{"formula": "NiAsO3", "sg": "P21/c, #14", "xc": "r2SCAN+U", "bulk modulus B_0 [GPa]": 99}
{"formula": "NaSi3BO8", "sg": "P-1", "xc": "LDA, Reuss's bound, as under hydrostatic pressure", "bulk modulus B_0 [GPa]": 71, "measured": "bulk modulus = 69.8 GPa (triclinic feldspar, B ordered in T1o, single crystal, 300 K, high-pressure single-crystal X-ray diffraction)"}
{"formula": "Ni2AlSi2", "sg": "P-3m1, #164", "xc": "DFT-HSE06", "bulk modulus B_0 [GPa]": 169}
{"formula": "Y2Ni3P4", "sg": "P-4m2", "xc": "DFT-r2SCAN", "bulk modulus B_0 [GPa]": 142}
{"formula": "GdFe4Ga8", "sg": "I4/mmm, #139", "xc": "DFT-r2SCAN", "bulk modulus B_0 [GPa]": 99}
{"formula": "YGaSi2", "sg": "P4/mmm, #123", "xc": "DFT-HSE06", "bulk modulus B_0 [GPa]": 84}
{"formula": "NbMoB2", "sg": "Pmc21, #26", "xc": "DFT-r2SCAN", "bulk modulus B_0 [GPa]": 297}
{"formula": "Ba3AgSb2O9", "sg": "P-3m1, #164", "xc": "DFT-r2SCAN", "bulk modulus B_0 [GPa]": 131}
{"formula": "α-Hg2Te2O7", "xc": "DFT-r2SCAN", "bulk modulus B_0 [GPa]": 87}
{"formula": "LaAuInGa", "sg": "F-43m, #216", "xc": "DFT-r2SCAN", "bulk modulus B_0 [GPa]": 72}
{"formula": "C12H38B4N2O6", "sg": "P-1, #2", "xc": "r2SCAN+rVV10", "bulk modulus B_0 [GPa]": 11}
{"formula": "SrGe2Se3", "sg": "P-3m1", "xc": "DFT-PBEsol", "bulk modulus B_0 [GPa]": 58}
{"formula": "YInC3N6", "sg": "Cm, #8", "xc": "PET-OMAD-S (machine-learned potential)", "bulk modulus B_0 [GPa]": 98}
{"formula": "La3CuAg2", "sg": "P4/mmm, #123", "xc": "DFT-r2SCAN", "bulk modulus B_0 [GPa]": 54}
{"formula": "Ca10(PO4)6S", "sg": "P-3, #147", "xc": "DFT-r2SCAN", "bulk modulus B_0 [GPa]": 90}
{"formula": "G-La2Si2O7", "xc": "DFT-r2SCAN", "bulk modulus B_0 [GPa]": 88}
{"formula": "MgTiTa", "sg": "P4/nmm, #129", "xc": "DFT-HSE06", "bulk modulus B_0 [GPa]": 84}
{"formula": "Zr6CoBi2", "sg": "P-62m, #189", "xc": "DFT-r2SCAN", "bulk modulus B_0 [GPa]": 113}
{"formula": "Pt2O2F3", "sg": "C2/c, #15", "xc": "DFT-r2SCAN", "bulk modulus B_0 [GPa]": 121}
{"formula": "NbPt6In", "sg": "P4/mmm", "xc": "DFT-r2SCAN", "bulk modulus B_0 [GPa]": 238}
{"formula": "Ba3Cu2Au4", "sg": "C2/m, #12", "xc": "DFT-r2SCAN", "bulk modulus B_0 [GPa]": 50}
{"formula": "In2Ga3AlP6", "sg": "P3m1, #156", "xc": "PET-MAD-S 1.6 (machine-learned potential)", "bulk modulus B_0 [GPa]": 74}
{"formula": "pyrite FeS2", "sg": "Pa-3", "xc": "DFT-r2SCAN", "bulk modulus B_0 [GPa]": 148, "measured": "bulk modulus = 147.4 GPa (pyrite, adiabatic)"}
{"formula": "LaIr2Si2N", "sg": "I4/mmm", "xc": "DFT-r2SCAN", "bulk modulus B_0 [GPa]": 202}
{"formula": "HfZn11Al", "sg": "C2/m", "xc": "DFT-r2SCAN", "bulk modulus B_0 [GPa]": 107}
{"formula": "CuAu-ordered Ga2AsP", "sg": "P-4m2", "xc": "DFT-r2SCAN", "bulk modulus B_0 [GPa]": 80}
{"formula": "H10B2N2", "sg": "Pc, #7", "xc": "DFT-r2SCAN", "bulk modulus B_0 [GPa]": 14}
{"formula": "ZrCo2GaAl4", "sg": "I4/mmm, #139", "xc": "DFT-r2SCAN", "bulk modulus B_0 [GPa]": 133}
{"formula": "Sc5MoN6", "sg": "C2/m, #12", "xc": "DFT-r2SCAN", "bulk modulus B_0 [GPa]": 222}
{"formula": "AgZnInTe3", "sg": "I-42d", "xc": "DFT-r2SCAN", "bulk modulus B_0 [GPa]": 44}
{"formula": "Hf5Ir", "sg": "C2/m, #12", "xc": "DFT-r2SCAN", "bulk modulus B_0 [GPa]": 119}
{"formula": "NiGa2MoO6", "sg": "C2/c, #15", "xc": "r2SCAN+U", "bulk modulus B_0 [GPa]": 179}